DFT results

Q: What does DFT-r2SCAN give for the CrRu/HfSiO4 interface (remark: a learned potential made the glass)?
A: The electrode work function (WF) after interface cleavage is 4.20 eV and the unrelaxed work of separation is 1.42 J/m^2.

Q: What does DFT-r2SCAN give for Ba2Sr6IrPd (Fm-3m)?
A: The size of the spin moment per barium atom with spin-orbit interaction included is 0.16 Bohr magnetons and the total spin moment (SOC included) is 1.33 μB per formula unit.

Q: What does DFT-r2SCAN give for Mg4Ni3Rh intermetallic (R-3m)?
A: The electric field gradient Vzz at Rh is -0.92 ×10²¹ V/m² and the Rh quadrupolar asymmetry parameter ηQ is 0.00.

Q: What does r²SCAN+rVV10 give for Ba2HFI2 (P-4m2) (lattice fixed to that of Ba2HFBr2)?
A: The calculated min. direct gap is 3.766 eV.

Task: estimate the DFT-r2SCAN result for SrAuSn2 (P21/m).
Answer: modulus of rigidity (G) 24.2 GPa, Young's modulus E 63.4 GPa, Poisson's ratio (μ) 0.31, mass per unit volume 7.88 g/cm^3, incompressibility K 53.3 GPa and AU 0.53

Q: What does r²SCAN shifted to the HSE06 gap give for sodium cadmium palladium oxide (Na2CdPd2O6) (C2/m)?
A: The index of refraction at 589 nm for light polarized perpendicular to the ab-plane is 2.30, the b-axis refractive index at 589 nm is 2.73 and the RI at 589 nm (along a) is 2.76.

Q: What does r²SCAN+rVV10 give for platinum chromium selenide (Pt2CrSe6) (C2/m)?
A: The √⟨u_a²⟩ of Pt at 298 K is 0.093 Å, the rms displacement of Pt along the b axis at 298 K is 0.081 Å, the root-mean-square displacement of platinum along the c axis at 298 K is 0.089 Å, the √⟨u_a²⟩ of Cr at 298 K is 0.107 Å, the rms displacement of Cr along the b axis at 298 K is 0.104 Å and the root-mean-square displacement of chromium along the c axis at 298 K is 0.103 Å.

Q: What does DFT-r2SCAN give for a random solid solution of CuRh0.267Ga0.733O2 (R-3m)?
A: The mean atomic volume is 11.1 Å³ per atom.

Q: What does DFT-r2SCAN give for Ni3Ir2 intermetallic (R-3m)?
A: The imaginary dielectric function ε2 (interband only) at 3 eV is 13 and the imaginary dielectric function ε2 (interband only) at 5 eV is 5.6.

Task: estimate the DFT-PBEsol result for CuCd2GaSe4 (I-4).
Answer: softest optical mode frequency at q = 0 (negative if unstable) 46.40 cm⁻¹

Task: estimate the DFT-r2SCAN result for Ba2AgO2F (R-3m).
Answer: Pugh's ductility index (B/G) 3.85, longitudinal wave velocity 3.56 km s⁻¹, transverse speed of sound 1.57 km s⁻¹, mean sound speed 1.77 km s⁻¹, ΘD 186 K and minimum lattice thermal conductivity κ_min 0.47 W/m·K

Q: What does DFT-PBEsol give for BaMn2NAs (I4mm)?
A: The transverse sound velocity vt of the polycrystalline aggregate is 2.459 km s⁻¹ and the elastic Debye temperature θD is 324.2 K.

Task: estimate the r²SCAN+D3(BJ) result for GeF4 (germanium tetrafluoride) (C2/c).
Answer: electron effective mass m* 0.70 m₀

Task: estimate the r²SCAN with HSE06 band edges result for a Li substitutional on Hg (LiHg) in HgGa4P4Se (R3m) (at the chemical potential limit most favorable to the defect).
Answer: defect formation enthalpy with the Fermi energy at midgap 0.12 eV

Q: What does DFT-r2SCAN give for Sc2TiNi9 (P4/mmm)?
A: The plasma frequency is 3.32 eV, the rms electron group velocity at EF is 2.65 ×10⁵ m/s, the bulk resistivity × electron mean free path is 16.7 ×10⁻¹⁶ Ω m², the lowest Drude plasma frequency is 3.24 eV, the Drude plasma energy (maximum over directions) is 3.36 eV and the best-axis ρλ is 15.7 ×10⁻¹⁶ Ω m².

Task: estimate the DFT-r2SCAN result for Ta6C3N (R3).
Answer: ρλ figure of merit along the worst transport axis 17.7 ×10⁻¹⁶ Ω m²

Q: What does DFT-r2SCAN give for barium zinc hydride (Ba2ZnH6) (P-3m1) ((0001) biaxial strain, ε = +1.2%)?
A: The softest optical mode frequency at q = 0 (negative if unstable) is 96.46 cm⁻¹, the mean electronic dielectric constant ε∞ is 5.208, the static refractive index n(0) averaged over directions is 2.282 and the Δn (ne − no) is -0.085.

Q: What does r²SCAN+rVV10 give for C16H20Br6N6O2Re (P-1)?
A: The density of states effective mass for electrons is 2.6 m₀, the electron effective density of states (Nc) at 300 K is 1e+20 cm⁻³, the energy distance to the next-lowest conduction band with the same spin orientation is 0.01 eV, the spin splitting between the conduction band edges is 0.17 eV, the effective mass of holes is 40 m₀ and the mh* (DOS) is 10 m₀.

Q: What does DFT-r2SCAN give for Zr3FeRh2 (P4/mmm) (remark: metallic, and in good metals electrons carry most of the heat)?
A: The Pugh's ductility index (B/G) is 3.49, the longitudinal wave velocity is 4.97 km s⁻¹, the transverse speed of sound is 2.26 km s⁻¹, the mean sound speed is 2.55 km s⁻¹, the ΘD is 293 K and the minimum lattice thermal conductivity κ_min is 0.79 W/m·K.

Task: estimate the r²SCAN+rVV10 result for C17H19NO2 (P21).
Answer: modulus of rigidity (G) 5.8 GPa, Young's modulus E 15.0 GPa, Poisson's ratio (μ) 0.29, mass per unit volume 1.38 g/cm^3, incompressibility K 11.9 GPa and AU 1.0

Task: estimate the DFT-r2SCAN result for lanthanum magnesium rhodium germanide (La2MgRh3Ge4) (P-4m2).
Answer: first-neighbor distance r(Rh–Ge) 2.47 Å, first-neighbor distance r(Mg–Ge) 2.64 Å and first-neighbor distance r(La–Ge) 3.29 Å

Q: What does r²SCAN with HSE06 band edges give for a Te substitutional on Sb (TeSb) in half-Heusler NbRuSb (F-43m) (at the chemical potential limit most favorable to the defect) (remark: further charges may be stable)?
A: The defect formation enthalpy with the Fermi energy at midgap is -0.24 eV.

Q: What does AM05 give for magnesium lanthanum indium nitride (MgLa2InN) (P4/mmm)?
A: The softest optical mode frequency at q = 0 (negative if unstable) is 61.05 cm⁻¹.

Task: estimate the DFT-r2SCAN result for potassium barium cerium oxide (K3Ba2CeO6) (C2/m).
Answer: first-neighbor distance r(Ce–O) 2.26 Å, first-neighbor distance r(Ba–O) 2.65 Å and first-neighbor distance r(K–O) 2.73 Å

Task: estimate the DFT-HSE06 result for olivine lithium nickel phosphate.
Answer: calculated direct band gap 5.63 eV
Experiment gives LiNiPO4 (Pnma) an optical gap of 5.1 eV (powder, main absorption edge in diffuse reflectance).

Q: What does DFT-r2SCAN give for TiCo intermetallic (Pnma)?
A: The ΔHf is -0.25 eV/atom.
When TiCo (Pm-3m) is measured, the formation enthalpy is -82.6 kJ/mol, or -0.428 eV/atom (298 K, direct synthesis calorimetry).

Task: estimate the HSE06+SOC result for the interface of AlSb with Al0.1875In0.8125As, (001) orientation, at the in-plane lattice constant of InAs0.625P0.375.
Answer: conduction band lineup (second layer measured from the first layer) -1.01 eV, valence band lineup (first layer measured from the second layer) 0.425 eV, calculated band gap of the first layer 1.30 eV and calculated band gap of the second layer 0.711 eV

Task: estimate the r²SCAN+rVV10 with HSE06 band edges result for Ag on In's site in AgIn3P2Te2 (P-4m2) (site 1d at 0 0 0.5, in the growth that favours it most) (remark: further charges may be stable).
Answer: formation energy in the 0 charge state with the Fermi level at the valence band maximum 1.68 eV, formation energy in the -1 charge state with the Fermi level at the valence band maximum 1.73 eV and formation energy in the -2 charge state with the Fermi level at the valence band maximum 1.93 eV

Q: What does rev-vdW-DF2 give for C14 TiCr2 (P63/mmc)?
A: The ΔHf is -0.09 eV/atom.

Task: estimate the PET-OMat-S (machine-learned potential) result for Hf2RhNi intermetallic (P4/mmm).
Answer: softest optical mode frequency at q = 0 (negative if unstable) 75.50 cm⁻¹

Q: What does DFT (LDA) give for Ta2Si3C4Ge (R3m) (under 6 GPa)?
A: The average DOS within approximately ±0.2 eV of the Fermi level is 0.304 states/eV per atom.

Task: estimate the PBEsol+DMFT result for full-Heusler MnFe2Si ((110) biaxial strain, ε = +0.8%).
Answer: highest long-lived on-site d-electron moment in the paramagnetic (PM) phase 2.677 Bohr magnetons and largest instantaneous d-shell moment m_inst 3.021 Bohr magnetons